{"formula": "yttrium selenide fluoride", "sg": "Pnma", "xc": "OFR2", "calculated largest energy gap near the Fermi level [eV]": 2.571, "calculated energy gap between occupied and unoccupied states [eV]": 2.571}
{"formula": "hexagonal iron monostannide", "case": "double counting: fixed, bands: r2scan, kelvin: 600", "xc": "r2SCAN+DMFT at 600 K with a fixed double counting, paramagnetic, with an assumed rate for phonons", "dc resistivity ρ at T = 600 K (DMFT) [uOhm cm]": 159}
{"formula": "ordered Hf0.4Zr0.6Se2", "sg": "C2/m", "case": "atomically thin sheet, number of layers: 1", "xc": "r2SCAN+D3(BJ)-ATM", "cleavage energy [J/m2]": 0.29}
{"formula": "P63/mmc MoS2 (0001) deposited on I-42d AgAlS2 (101)", "xc": "r2SCAN+rVV10", "work of separation W_sep [J/m2]": 0.311, "closest atomic contact across the interface [angstrom]": 2.72, "interface dipole barrier [eV]": -0.316}
{"formula": "Hf2NiCu3", "sg": "P4mm", "xc": "r²SCAN", "real part of the dielectric function at 633 nm": 12, "ε_2 at 633 nm": 18}
{"formula": "CrRh2", "sg": "I4/mmm", "xc": "r²SCAN", "λ at the reflectance dip [nm]": 460, "R at the reflectance dip [%]": 65}
{"formula": "Pd3Pt2Ga2", "sg": "C2/m", "xc": "r²SCAN", "bulk elastic modulus [GPa]": 178}
{"formula": "Ba2V3O9", "sg": "P21", "case": "La replacing Ba (10-fold site), sublattice concentration 1/4", "xc": "r2SCAN+rVV10", "remark": "doubtful: it includes the strain energy of another functional's geometry", "ΔE_sub [eV]": -1.64}
{"formula": "TlNbOBr4", "sg": "C2", "case": "under 2 GPa pressure", "xc": "r2SCAN+rVV10", "mean atomic volume [A^3/atom]": 25.1}
{"formula": "KTcF6", "sg": "P312", "xc": "r²SCAN", "volume magnetization μ_0M [T]": 0.16}
{"formula": "3R-molybdenum(IV) selenide", "sg": "R3m", "xc": "r2SCAN+rVV10 shifted to the HSE06 gap", "n_∞": 3.60, "electronic part of the relative permittivity (ε_el)": 13.0, "n(589 nm)": 4.33, "optical anisotropy Δn in the long-wavelength limit": 0.751, "birefringence value (Δn) at λ = 589 nm": 1.301, "direct-transition absorption onset at α = 1 × 10⁴ cm⁻¹ [eV]": 1.89, "expt.": "MoSe2 (2H, P63/mmc): refractive index = 4.83 (at 750 nm, Kramers-Kronig reflectivity), electronic permittivity = 17.1 (in the basal plane, infrared reflectivity); MoSe2 (layered, uniaxial, P63/mmc): size of the birefringence = 1.44 (at 1550 nm, optically negative, spectroscopic ellipsometry)"}
{"formula": "Li3Tc2O6", "sg": "C2/m", "xc": "r²SCAN", "mean Bader atomic volume of lithium [Å3]": 2.9, "mean Bader atomic volume of technetium [Å3]": 9.9, "mean Bader atomic volume of oxygen [Å3]": 12.9}